First-principles data

When CdSc2Se4 [I-4] is calculated with PBEsol, the lowest optical phonon at the zone centre (negative if imaginary) is 47.69 cm⁻¹, the mean linear thermal expansion coefficient at 300 K is 8.480 10⁻⁶/K, the mean Grüneisen parameter at 300 K is 0.417, the heat capacity at constant pressure at 300 K is 165.55 J/(mol K) and the entropy at 298.15 K is 287.00 J/(mol K).

When NaInSe2 [R-3m, rhombohedral] is calculated with PET-OMAD-S (machine-learned potential), the lowest optical phonon at the zone centre (negative if imaginary) is 92.90 cm⁻¹, the mean linear thermal expansion coefficient at 300 K is 19.01 10⁻⁶/K, the thermal expansion coefficient across the c axis at 300 K is 18.74 10⁻⁶/K, the thermal expansion coefficient along the c axis at 300 K is 19.55 10⁻⁶/K, the mean Grüneisen parameter at 300 K is 1.334 and the heat capacity at constant pressure at 300 K is 98.88 J/(mol K).

When Ge3C [P-4m2, tetragonal] is calculated with PBEsol, the lowest optical phonon at the zone centre (negative if imaginary) is 96.86 cm⁻¹, the mean linear thermal expansion coefficient at 300 K is 5.782 10⁻⁶/K, the mean Grüneisen parameter at 300 K is 0.846, the heat capacity at constant pressure at 300 K is 84.80 J/(mol K) and the entropy at 298.15 K is 100.04 J/(mol K).

We ran PET-OMAD-S (machine-learned potential) on LaRu2Si2 [I4/mmm, tetragonal] and found that its lowest optical phonon at the zone centre (negative if imaginary) is 106.9 cm⁻¹, its mean linear thermal expansion coefficient at 300 K is 7.791 10⁻⁶/K, its mean Grüneisen parameter at 300 K is 1.347, its heat capacity at constant pressure at 300 K is 112.65 J/(mol K) and its entropy at 298.15 K is 143.85 J/(mol K).

We ran PET-OMAD-S (machine-learned potential) on ordered Ge0.25Si0.75 [P3m1, trigonal] and found that its lowest optical phonon at the zone centre (negative if imaginary) is 77.18 cm⁻¹, its mean linear thermal expansion coefficient at 300 K is 1.831 10⁻⁶/K, its thermal expansion coefficient across the c axis at 300 K is 4.372 10⁻⁶/K, its thermal expansion coefficient along the c axis at 300 K is -3.250 10⁻⁶/K, its mean Grüneisen parameter at 300 K is 0.270 and its heat capacity at constant pressure at 300 K is 20.90 J/(mol K).

We ran PBEsol on ordered Sc0.5Al0.5N [P4/mmm, tetragonal] and found that its lowest optical phonon at the zone centre (negative if imaginary) is 183.4 cm⁻¹, its mean linear thermal expansion coefficient at 300 K is 11.51 10⁻⁶/K, its thermal expansion coefficient across the c axis at 300 K is 10.49 10⁻⁶/K, its thermal expansion coefficient along the c axis at 300 K is 13.55 10⁻⁶/K, its mean Grüneisen parameter at 300 K is 2.536 and its heat capacity at constant pressure at 300 K is 38.00 J/(mol K).

When ordered Cd0.5Hg0.5Se [R3m, rhombohedral] is calculated with PBEsol, the lowest optical phonon at the zone centre (negative if imaginary) is 24.55 cm⁻¹, the mean linear thermal expansion coefficient at 300 K is 3.689 10⁻⁶/K, the mean Grüneisen parameter at 300 K is 0.409, the heat capacity at constant pressure at 300 K is 48.40 J/(mol K) and the entropy at 298.15 K is 92.42 J/(mol K).

We ran PBEsol on marcasite ferrous disulfide (FeS2) and found that its lowest optical phonon at the zone centre (negative if imaginary) is 209.0 cm⁻¹, its mean linear thermal expansion coefficient at 300 K is 7.185 10⁻⁶/K, its mean Grüneisen parameter at 300 K is 1.457, its heat capacity at constant pressure at 300 K is 60.90 J/(mol K) and its entropy at 298.15 K is 50.61 J/(mol K). When it is measured, the heat capacity is 62 J/(mol K) (marcasite) and the standard entropy is 53.9 J/(mol K) (marcasite, 298.15 K). When FeS2 (Pa-3) is measured, the linear thermal expansion coefficient is 12.5 10⁻⁶/K (powder, 298 to 773 K, neutron diffraction). When FeS2 (pyrite, Pa-3) is measured, the Grüneisen parameter is 1.47.

We ran PET-OMAD-S (machine-learned potential) on Mo3Ag [Pm-3m, cubic] and found that its lowest optical phonon at the zone centre (negative if imaginary) is 133.5 cm⁻¹, its mean linear thermal expansion coefficient at 300 K is 10.10 10⁻⁶/K, its mean Grüneisen parameter at 300 K is 2.747, its heat capacity at constant pressure at 300 K is 96.68 J/(mol K) and its entropy at 298.15 K is 132.96 J/(mol K).

When CaGaSnH [P3m1] is calculated with PBEsol, the lowest optical phonon at the zone centre (negative if imaginary) is 132.6 cm⁻¹, the mean linear thermal expansion coefficient at 300 K is 17.16 10⁻⁶/K, the thermal expansion coefficient across the c axis at 300 K is 14.75 10⁻⁶/K, the thermal expansion coefficient along the c axis at 300 K is 21.97 10⁻⁶/K, the mean Grüneisen parameter at 300 K is 1.304 and the heat capacity at constant pressure at 300 K is 82.52 J/(mol K).

When GaBP2 [P3m1, trigonal] is calculated with PBEsol, the lowest optical phonon at the zone centre (negative if imaginary) is 115.0 cm⁻¹, the mean linear thermal expansion coefficient at 300 K is 4.137 10⁻⁶/K, the thermal expansion coefficient across the c axis at 300 K is 4.504 10⁻⁶/K, the thermal expansion coefficient along the c axis at 300 K is 3.404 10⁻⁶/K, the mean Grüneisen parameter at 300 K is 0.669 and the heat capacity at constant pressure at 300 K is 77.04 J/(mol K).

We ran PET-OMAD-S (machine-learned potential) on HfRuPtSi2 [I-4m2, tetragonal] and found that its lowest optical phonon at the zone centre (negative if imaginary) is 83.83 cm⁻¹, its mean linear thermal expansion coefficient at 300 K is 6.489 10⁻⁶/K, its mean Grüneisen parameter at 300 K is 1.631, its heat capacity at constant pressure at 300 K is 110.65 J/(mol K) and its entropy at 298.15 K is 150.40 J/(mol K).

We ran PET-OMAD-S (machine-learned potential) on InGa2AlAs4 [P-4m2, tetragonal] and found that its lowest optical phonon at the zone centre (negative if imaginary) is 49.04 cm⁻¹, its mean linear thermal expansion coefficient at 300 K is 5.152 10⁻⁶/K, its mean Grüneisen parameter at 300 K is 0.595, its heat capacity at constant pressure at 300 K is 186.16 J/(mol K) and its entropy at 298.15 K is 272.64 J/(mol K).